Simulation summary

1. NaTlPb2Br6 [R3]: r²SCAN+rVV10 energy above the convex hull 63 meV per atom, E_coh per atom 3.00 eV atom⁻¹, density 5.27 g/cc, energy of formation including the spin-orbit interaction -1.064 eV atom⁻¹
2. aluminum antimonide (001) covered by TiGa3: r²SCAN with HSE06 band edges (remark: this method failed its lab check) n-type Schottky barrier height 0.98 eV, p-type Schottky barrier height 0.59 eV
3. Co4Ti3Al [Im-3m]: PET-OMat-S (machine-learned potential) (remark: without LO-TO splitting) top zone-centre optical mode 319 cm^-1
4. Ni6SnPb [Cmmm]: PET-OMat-S (machine-learned potential) Voigt–Reuss–Hill shear modulus 47.24 GPa, VRH-averaged elastic modulus E 128.3 GPa, maximum zone-centre phonon frequency ω_max of the modelled cell 247.6 cm^-1, ΔH_mix relative to Ni3Sn (I4/mmm) and Ni3Pb (I4/mmm) 2.384 meV per atom, Poisson's ratio (Hill) 0.358, longitudinal wave speed c_L in a polycrystal 4.500 km s⁻¹
5. amorphous arsenic-tellurium-sulfur (40 at.% As, 25 at.% Te and 35 at.% S): r²SCAN+rVV10 (remark: a learned potential made the glass) high-frequency dielectric constant ε_∞ 9.91, static dielectric constant 16.3
6. CaPtSb [Pnma]: DFT (r2SCAN) 1D u_rms(Ca) at 298 K 0.094 angstrom, 1D u_rms(Pt) at 298 K 0.091 angstrom, 1D u_rms(Sb) at 298 K 0.081 angstrom
7. strontium fluoride (111) (Fm-3m)/rubidium hexachloroplatinate (111) (Fm-3m) interface: r²SCAN+rVV10 W_sep 0.330 J/m^2, minimum interfacial distance 2.65 angstrom, interface dipole potential 0.319 eV
8. yttrium dicarbide (YC2) [C2/m]: DFT (r2SCAN) dω_max/dP 1.6 cm-1/GPa, Grüneisen parameter of the highest-frequency mode 0.11, lowest mode Grüneisen constant from 50 cm-1 upwards 0.0, B_0 119 GPa
9. NaGaO2 [I-42d]: DFT (LDA) average volume per atom 12.4 Å^3/atom; vs measured: NaGaO2 (Pna21): volume = 13.12 Å³/atom (diffraction)
10. Ba2GaSnAs [P21/m]: r²SCAN+rVV10 average volume per atom 35.4 Å^3/atom
11. BaMg3Zn2 [C2/m]: DFT (r2SCAN) colour parameter L* 85, a* (CIELAB colour) 1, b* 0.00, C* value in CIELAB color space 1
12. NZP-type CsZP: r²SCAN shifted to the HSE06 gap E_onset (direct absorption, α = 1/μm) 6.50 eV, calculated absorption edge offset above E_g 0.12 eV, E_onset (direct absorption, α = 10/μm) 6.59 eV, optical absorption coefficient for vertical transitions at a wavelength of 589 nm 0.00 per μm, maximum theoretical PV efficiency for a 0.5-micrometer-thick absorber (direct absorption only) 0.0 %